[diffusion Monte Carlo on cohesion (with LDA's fixed nodes, against r²SCAN+rVV10)] anticotunnite Na₂S: DMC correction to the cohesive energy = -0.06 eV/atom
[r2SCAN] Ba2PdPaO6 (P4/mmm): reflectance dip wavelength = 500 nm, reflectance R(λ_dip) = 7 %
[r2SCAN] CrTi₅N₆ (C2/m, monoclinic): G-modulus = 198 GPa, modulus of elasticity = 484 GPa, lateral contraction ratio ν = 0.22, volumetric mass density = 5.53 g/cc, K = 290 GPa, universal elastic anisotropy (AU) = 0.15
[r²SCAN+rVV10 with HSE06 band edges] Pnma Ni₂Si(101)/P3̄m1 CaMg₂N₂(101̄1) contact (remark: this method failed a lab check: a barrier's change between two metals on one substrate): electron injection barrier = 1.84 eV, hole injection barrier = 1.47 eV
[r²SCAN+rVV10] R3̄m Sb₂Te₂Se(0001) with a Pm3̄m AuZn(100) overlayer (remark: this method failed a lab check: work of separation): work per unit area to separate the interface into two free surfaces = 0.640 J/m2
[r2SCAN] Al2Cu2S2TeSe (Cm): theoretical minimum direct band gap = 0.591 eV
[r²SCAN+SOC] BaAg2GeTe3S (P1) (remark: The undoped crystal's own electrons and holes change the coefficient by 10 μV/K or more up to 10¹⁹ per cm³ at 600 K and up to 10¹⁹ at 900 K, and the second set's often at heavier doping and lower temperature too. Those values, of which some even have their sign reversed, hang on the gap, and on giving electrons and holes the same relaxation time. r2SCAN usually makes a gap too narrow. HSE06 gives these bands a gap of 0.65 eV): σ/τ in the direction of maximum conductivity at zero doping and T = 300 K = 0.010 ×10¹⁸ per Ω m s, σ/τ in the direction of maximum conductivity at zero doping and T = 600 K = 0.32 ×10¹⁸ per Ω m s, σ/τ in the direction of maximum conductivity at zero doping and T = 900 K = 1.3 ×10¹⁸ per Ω m s, relaxation-time-normalized conductivity at 300 K (undoped, second-highest principal value) = 0.0070 ×10¹⁸ per Ω m s, relaxation-time-normalized conductivity at 600 K (undoped, second-highest principal value) = 0.23 ×10¹⁸ per Ω m s, relaxation-time-normalized conductivity at 900 K (undoped, second-highest principal value) = 0.93 ×10¹⁸ per Ω m s
[r²SCAN+rVV10] Ba₃Po₂Se (P3̄m1, trigonal): mn* parallel to the (001) plane = 0.39 m_e, electron effective mass along [001] = 0.40 m_e
[r²SCAN+SOC] NaNbO₂ (P6₃/mmc, hexagonal): thermopower S (undoped, T = 900 K) = 394 μV K⁻¹
[r²SCAN+rVV10] CaGa₆Te₁₀ (C2, monoclinic), (111̄) slab, alternative slab cut: surface energy γ = 0.41 J/m2
[r²SCAN with HSE06 band edges] TiSi/InGaAs₂(110) interface (remark: this method failed a lab check: a barrier's change between two contacts on one III–V crystal; this method failed a lab check: a barrier's change between two nitrides or other such compounds on Si or Ge): electron injection barrier = -0.16 eV, hole injection barrier = 0.68 eV
[r²SCAN+rVV10] ordered SnTe₀.₅Se₀.₅ (R3m, rhombohedral), (101̄1) slab, terminated by Sn over Se: work function Φ = 4.04 eV
[BLYP] SrO3 (Aea2): hole conductivity effective mass (directional harmonic mean) = 2.131 m_e
[r2SCAN] CuAu-type NiPt, Al at infinite dilution (remark: it replaces Ni; with a chemical potential of -0.16 eV for the replaced atom): dissolution energy from the elemental solute = -2.38 eV
[r²SCAN with HSE06 band edges] Y₂(CN₂)₃ (C2/m, monoclinic), substitutional hafnium impurity at the yttrium site (Hf_Y), chemical potentials set by the host's decomposition products (remark: further charges may be stable): midgap formation energy = 1.44 eV
[HSE06] BaMn2As2 (I4/mmm), (101) surface, ending in As over Mn, from the bulk band edges: surface ionization energy = 4.94 eV
[HSE06] Ba₂Ti₃O₈ (C2/m, monoclinic), (110) slab, terminated by O over O and BaTi, from the bulk band edges: CBM depth below vacuum = 1.44 eV
[r²SCAN+rVV10] rock-salt YP (Fm-3m): E_form = -1.89 eV/atom [lab value: formation enthalpy -73.7 kcal/mol, or -1.6 eV/atom (NaCl type)]
[LDA] CePO₄ (P2₁/c, monoclinic): isotropic shear modulus = 56.6 GPa, tensile modulus (isotropic) = 148 GPa, ν (polycrystalline) = 0.308, C11 = 277 GPa, C12 = 77.8 GPa, C13 = 74.1 GPa [lab value: shear modulus 58 GPa (polycrystal), Young's modulus 150 GPa (polycrystal)]
[r²SCAN+rVV10] C8H8Br2O6 (P21/c): volume per atom = 10.8 Å³/atom [lab value: volume 11.64 Å³/atom (293 K, diffraction)]
[r2SCAN] Ni₂InSi (P6₃/mmc, hexagonal): intraband plasma frequency = 5.45 eV, Fermi velocity vF (rms) = 7.76 ×10⁵ m/s, ρ0 × λ = 13.3 ×10⁻¹⁶ Ω m², lowest plasma frequency ωp = 3.80 eV, maximum plasma frequency = 6.10 eV, resistivity–mean free path product along the best axis = 11.0 ×10⁻¹⁶ Ω m²
[Boltzmann equation in r²SCAN] zinc-blende SiC: off-diagonal fraction κOD/κL at 300 K (BTE, r2SCAN) = 1.00 %, lattice thermal conductivity anisotropy ratio κ_max/κ_min at 300 K (BTE, r2SCAN) = 1.00, lattice thermal conductivity along the least conductive direction at 300 K (BTE, r2SCAN) = 491.53 W/m·K, mean fractional phonon linewidth ⟨Γ/ω⟩ at T = 300 K from r²SCAN = 0.1 %, average κL (r2SCAN, 300 K) = 491.53 W/m·K [lab value: thermal conductivity 5 W/(cm K), or 500 W/(m K) (3C, 298 K)]
[r2SCAN] MgRh₂Ge₂ (I4/mmm, tetragonal): Rh-4d N(EF) per eV per Rh atom = 0.40, Ge-4s N(EF) per eV per Ge atom = 0.049, Ge-4p N(EF) per eV per Ge atom = 0.27
[PET-OMat-S (machine-learned potential)] VPd₂Ni₂ (C2/m, monoclinic) (remark: without LO-TO splitting): maximum zone-center phonon frequency (no LO-TO splitting) = 235 1/cm